Simulation summary

| Formula | Space group | Case | experiment | Method | Volume [Å³/atom] |
|---|---|---|---|---|---|
| Cu₂CdI₃Br | Cm | - | - | r2SCAN+rVV10 | 30.9 |
| YPt₃Ge | P4mm | - | - | HSE12s | 18.5 |
| Sc₃Sb₂Te | P-3m1 | - | - | r2SCAN meta-GGA | 25.5 |
| CrRhPtPd | P4mm | -3% equibiaxial strain in (100) | - | r2SCAN meta-GGA | 13.7 |
| BaSbO₃ | C2/m | - | - | DFT-LDA | 15.0 |
| luberoite (Pt₅Se₄) | - | - | volume = 18.35 Å³/atom (diffraction) | rev-vdW-DF2 | 18.9 |
| Cs₂Li₂SiO₄ | P-1 | - | - | r2SCAN meta-GGA | 16.0 |
| MgB₂GeO₆ | R-3 | - | - | PET-OMAD-S (machine-learned potential) | 8.7 |